Computed values

CuAl2-type iron distannide, temp. 600 K by r²SCAN -> third-order force as a percentage of the second-order force for classical thermal displacements 25, four-phonon percentage of the total scattering rate of heat-carrying phonons 13, percentage contribution of tunneling to thermal conductivity 5
WMo2Te2S4 in P3m1 by r2SCAN+rVV10 -> ρ_calc 6.69 g cm⁻³
C4H12CuN2O6 in C2/c, No. 15 by HSE06+D3(BJ) -> magnetic moment 0.04 μB per atom
TiFeRhAl in F-43m, No. 216, temp. 300 K by r²SCAN -> lattice thermal conductivity κL 36 W/(m·K), κL (isotopically pure) 39 W/(m·K), phonon thermal conductivity κph in grains of size 100 nm 21 W/(m·K), thermal diffusivity α (lattice only) 13 mm²/s, ρc_v 2.80 MJ/(m³ K), anharmonic phonon linewidth as a percentage of phonon frequency (weighted by heat capacity) 0.22
hexagonal MoS2(0001)/β-PbF2(111) junction by r2SCAN+rVV10 -> interfacial work of separation 0.301 J m-2, minimum interfacial distance 3.01 Å, interface dipole -0.0834 eV
HfRuRh2B in P4/mmm, No. 123 by r²SCAN -> orbital-resolved DOS at EF for Hf 5d (eV⁻¹ per Hf atom) 0.059, orbital-resolved DOS at EF for Ru 4d (eV⁻¹ per Ru atom) 1.00, orbital-resolved DOS at EF for Rh 4d (eV⁻¹ per Rh atom) 0.95, orbital-resolved DOS at EF for B 2p (eV⁻¹ per B atom) 0.033
Na2HfBr6 in P-31m by r2SCAN+rVV10 shifted to the HSE06 gap -> static index of refraction (electronic only) 1.86, high-frequency dielectric constant 3.46, RI at 589 nm 1.91, zero-frequency electronic birefringence Δn(0) 0.001, optical birefringence at 589 nm 0.004, Abbe's number 22
K2Bi2O2SSe in P4mm, No. 99 by GGA-PBEsol -> harmonic average of the effective mass of holes over crystal directions 1.028 m0
K2Au2SnS4 in P-1, No. 2, antimony-on-tin substitution by r2SCAN+rVV10 with HSE06 band edges -> emission bandwidth at 300 K for hole capture by a center of charge 0 0.44 eV
Cu(111)/wolframite-type ZnWO4(010) interface by r2SCAN+rVV10 (remark: this method failed a lab check: a work of adhesion's change between two substrates) -> interfacial work of separation 0.78 J m-2, metal–substrate work of adhesion Wa (not exceeding 2σ_metal) 0.78 J m-2, Young contact angle θY 126 °
fcc Al(110)/cubic Li2S(110) junction, fit 4 by r2SCAN+rVV10 -> minimum interfacial distance 2.49 Å, interface dipole 1.31 eV
SrPdPt2O6 in Cmmm, No. 65, temp. 600 K by r²SCAN -> lattice thermal conductivity κL 17 W/(m·K), κL (isotopically pure) 17 W/(m·K), phonon thermal conductivity κph in grains of size 100 nm 9.9 W/(m·K), thermal diffusivity α (lattice only) 5.5 mm²/s, ρc_v 3.11 MJ/(m³ K), anharmonic phonon linewidth as a percentage of phonon frequency (weighted by heat capacity) 1.1
Gd5O4(SeO3)2Br3 in C2/m, No. 12 by r²SCAN -> occupation n_5d per Gd atom 1.2, occupied Gd 5d band center relative to the valence band maximum -2.49 eV, occupation n_4f per Gd atom 7.1, occupied Gd 4f band center relative to the valence band maximum -2.67 eV, occupation n_4p per Se atom 2.1, occupied Se 4p band center relative to the valence band maximum -5.41 eV
hexagonal BaAl2O4 in P63, O vacancy, site 6c at 0.18 0.68 0.74 by r2SCAN with HSE06 band edges (remark: further charges may be stable) -> zero-phonon line (ZPL) for hole capture at q = 0 3.04 eV, reorganization energy for hole capture by the q = 0 defect 1.44 eV, mean phonon energy ħω for hole capture at q = 0 63 meV, S (Huang–Rhys, lower bound) for h⁺ capture at q = 0 23.0, classical hole capture barrier (q = 0) 0.44 eV, PL band maximum ħω_max for radiative capture of a VBM hole in charge state 0 1.60 eV
1T-HfSe2 in P-3m1, +1.6% uniaxial strain along [1-100] by HSE06+D3 -> calculated energy gap 1.16 eV; vs experimental value: unstrained HfSe2 (CdI2-type layered hexagonal, P-3m1): band gap = 1.22 eV (single crystal, 300 K, optical absorption)
C19H18N2O in P-1, No. 2 by r2SCAN+rVV10 -> average Bader charge of C 0.15 e, average Bader charge of H 0.05 e, average Bader charge of O -1.16 e, average Bader charge of N -1.29 e
Al5O3N3 in Pmm2, No. 25, temp. 300 K by r²SCAN -> median phonon group velocity (heat-carrying modes, minimum-κ direction) 2.7 km/s, median relaxation time τ of the heat carriers in the most thermally resistive direction 30 ps
Ba2GaAl7 in P-4m2 by r²SCAN -> unscreened free-electron (Drude) plasma energy 3.73 eV, minimum Drude plasma frequency over polarization directions 1.96 eV, lowest plasmon energy 11.85 eV, percentage of solar radiation absorbed by an opaque slab 40 %, fraction of daylight transmitted by a 10-nm-thick film 13 %, bandwidth of hyperbolic dispersion 0.00 eV
Fe2CoPt3 in P4/mmm by GGA-PBEsol -> elastic tensor component C13 173.8 GPa, elastic tensor component C33 350.6 GPa, elastic tensor component C44 136.5 GPa, largest atomic spin magnetic moment 2.852 Bohr magnetons, Voigt-Reuss-Hill Poisson ratio ν_VRH 0.293
Eu2O2Br in C2/m, No. 12 by r²SCAN -> average Bader volume of Eu 18.4 Å3, average Bader volume of O 15.4 Å3, average Bader volume of Br 36.2 Å3
rock-salt sodium fluoride by HSE -> unit cell dimension a 4.637 Å; vs experimental value: a = 4.62 Å (298 K)
Y2MnAsO8 in I-4m2, No. 119, (100) surface, 3.5 Å thick film by HSE -> avg. NN distance rNN 1.780 Å, vertical distance between the film's topmost and bottommost nuclei 2.567 Å, shortest interatomic distance 1.652 Å
MnCr2Te4 in C2/m, No. 12 by r2SCAN+rVV10 -> maximum local moment m_max 4.31 Bohr magnetons, Js 0.72 T, magnitude of the spin polarization at the Fermi level 99 %, lowest energy among non-FM spin configurations, referenced to FM 6 meV per magnetic atom
NbW6Al in R-3m by HSE -> lowest zone-centre optic mode frequency (negative when imaginary) 111.5 1/cm